Computed values

Ba2MnSnO6 (space group #225) by r2SCAN+U → maximum spin moment within an atomic sphere 2.66 μB
TaMn5Al4 (space group #123) by DFT-r2SCAN → maximum spin moment within an atomic sphere 3.48 μB
CsCdCo2Br8 (space group #148) by r2SCAN+U+rVV10 → maximum spin moment within an atomic sphere 2.61 μB
KCr5S8 (space group C2/m) by DFT-r2SCAN → maximum spin moment within an atomic sphere 2.73 μB
Mn2TiSe3 (space group #6) by r2SCAN+rVV10 → maximum spin moment within an atomic sphere 4.25 μB
K2TcBr5Cl (space group #107) by r2SCAN+rVV10 → maximum spin moment within an atomic sphere 2.07 μB
CaLa3Mn4O10 (space group Pc) by r2SCAN+U → maximum spin moment within an atomic sphere 4.01 μB, mean spin-splitting energy over the uppermost 1 eV of the occupied bands 0.009 eV, average spin splitting within 1 eV above the conduction band minimum 0.011 eV
V2I3Br3 (space group Pm) by r2SCAN+U+rVV10 → maximum spin moment within an atomic sphere 1.85 μB, relative energy of the lowest-lying non-altermagnetic spin structure (lowest altermagnet taken as zero) -1.0 meV per magnetic atom
CoNiGe (space group P63/mmc) by DFT-r2SCAN → maximum spin moment within an atomic sphere 1.56 μB, relative energy of the lowest-lying non-altermagnetic spin structure (lowest altermagnet taken as zero) -205 meV per magnetic atom
BaPdIO6 (space group #5) by DFT-r2SCAN → maximum spin moment within an atomic sphere 0.55 μB
MnPt2Ag (space group #123) by DFT-r2SCAN → maximum spin moment within an atomic sphere 3.96 μB
CoF2·2H2O (space group P-1) by r2SCAN+U+rVV10 → maximum spin moment within an atomic sphere 2.64 μB
GdYO2 (space group R-3m) by DFT-r2SCAN → maximum spin moment within an atomic sphere 6.91 μB
CuZn(OH)3Cl (space group #11) by r2SCAN+U+rVV10 → maximum spin moment within an atomic sphere 0.72 μB, relative energy of the lowest-lying non-altermagnetic spin structure (lowest altermagnet taken as zero) -0.8 meV per magnetic atom
KCdRuCl6 (space group #149) by r2SCAN+rVV10 → maximum spin moment within an atomic sphere 0.73 μB
YMn2S4 (space group #2) by DFT-r2SCAN → maximum spin moment within an atomic sphere 4.17 μB, relative energy of the lowest-lying non-altermagnetic spin structure (lowest altermagnet taken as zero) -19 meV per magnetic atom
CoRhGa2 (space group #225) by DFT-r2SCAN → maximum spin moment within an atomic sphere 1.20 μB
Mn2FeWO6 (space group #1) by r2SCAN+U → maximum spin moment within an atomic sphere 4.17 μB
Tl2CeScTe4 (space group #10) by r2SCAN+rVV10 → maximum spin moment within an atomic sphere 1.05 μB
Fr3TcO3 (space group P21/m) by r2SCAN+rVV10 → maximum spin moment within an atomic sphere 0.88 μB
Mn(IO3)2 (space group #4) by DFT-r2SCAN → maximum spin moment within an atomic sphere 4.15 μB, mean spin-splitting energy over the uppermost 1 eV of the occupied bands 0.033 eV, average spin splitting within 1 eV above the conduction band minimum 0.033 eV, relative energy of the lowest-lying non-altermagnetic spin structure (lowest altermagnet taken as zero) 1.7 meV per magnetic atom [lab value: ordered moment = 4.47 μB (for Mn, 1.6 K, neutron powder diffraction)]
Y2CuO4 (space group #139) by r2SCAN+U → maximum spin moment within an atomic sphere 0.57 μB
Zn3Cr4(PO4)6 (space group #2) by r2SCAN+U → maximum spin moment within an atomic sphere 2.37 μB
Sr2MnPt4Ge3 (space group P-4m2) by DFT-r2SCAN → maximum spin moment within an atomic sphere 3.97 μB